With r2SCAN+rVV10, we obtain for the (011) facet of mullite-type Al5O6(BO3) (remark: may be polar) a surface energy γ of 1.78 J m⁻². With r²SCAN, we obtain for SrLa2Ga6 (space group P6/mmm) an elastic stiffness C11 of 149 GPa, an elastic stiffness C12 of 37.8 GPa, an elastic stiffness C13 of 26.7 GPa, an elastic stiffness C33 of 106 GPa and an elastic stiffness C44 of 47.3 GPa. With r2SCAN+rVV10, we obtain for RbTl2SeF (space group P21/m) an electron effective mass along [010] of 0.31 m₀, an electron effective mass along a direction 8° from [100] of 0.47 m₀ and an electron m* at 8° relative to the a–b plane normal of 0.77 m₀. With r²SCAN, we obtain for Sc2CoPtGa4 (space group Amm2) an ωp of 3.31 eV, an rms electron group velocity at EF of 3.74 ×10⁵ m/s, a ρλ of 18.2 ×10⁻¹⁶ Ω m², a lowest plasma frequency ωp of 2.45 eV, a maximum plasma energy ħω_p of 4.27 eV and a resistivity–mean free path product along the best axis of 11.3 ×10⁻¹⁶ Ω m². With r²SCAN, we obtain for LaZn3In (space group Cmme) an elastic stiffness C44 of 47.7 GPa, an elastic stiffness C55 of 51.8 GPa and an elastic stiffness C66 of 54.9 GPa. Calculations on In2B3N3P2 (space group I-4m2) with vdW-DF-cx yield an electronic DOS in a window of about ±0.2 eV centered on the Fermi energy of 0.293 states/eV per atom. With r2SCAN+D3(BJ), we obtain for Hf2ZrSnS8 (space group P1) a theoretical density of 5.023 g cm⁻³, an average nearest-neighbor distance of 2.544 angstrom, an a of 8.643 angstrom, a b-axis lattice constant of 8.644 angstrom and a lattice parameter c of 9.390 angstrom. With r²SCAN, we obtain for SrBi2SnO6 (space group R3) a main component Vzz of the EFG tensor at Sr of 7.57 ×10²¹ V/m², an EFG asymmetry parameter η at the Sr site of 0.00, an absolute value of the nuclear quadrupole coupling constant of strontium of 55.9 MHz, a maximum strontium nuclear quadrupole resonance (NQR) frequency of 9.31 MHz, a main component Vzz of the EFG tensor at Sn of 3.54 ×10²¹ V/m² and an EFG asymmetry parameter η at the Sn site of 0.00. With r2SCAN+U, we obtain for the (20-1) facet of K2Co(HPO3)2·2H2O (space group C2/m) (K-terminated, with O beneath, from the bulk band edges) a surface electron affinity of 0.05 eV. In experiments on HfS3 (P21/m), the highest zone-centre phonon is 524 cm⁻¹ (monoclinic P2_1/m, single crystal, 300 K, Raman). With r2SCAN+rVV10, we obtain for HfS3 (space group P21/m) (remark: without LO-TO splitting) a maximum zone-center phonon frequency (no LO-TO splitting) of 531 1/cm. Calculations on Pt2AlSn4 (space group R-3m) with r²SCAN yield an ε1 at 633 nm of 0.87 and an imaginary permittivity ε″ at 633 nm of 31. Calculations on Y2Ni7P4 (space group Pmn21) with r²SCAN yield an ωp of 2.03 eV, an rms electron group velocity at EF of 1.93 ×10⁵ m/s, a ρλ of 25.3 ×10⁻¹⁶ Ω m², a lowest plasma frequency ωp of 1.78 eV, a maximum plasma energy ħω_p of 2.28 eV and a resistivity–mean free path product along the best axis of 19.7 ×10⁻¹⁶ Ω m².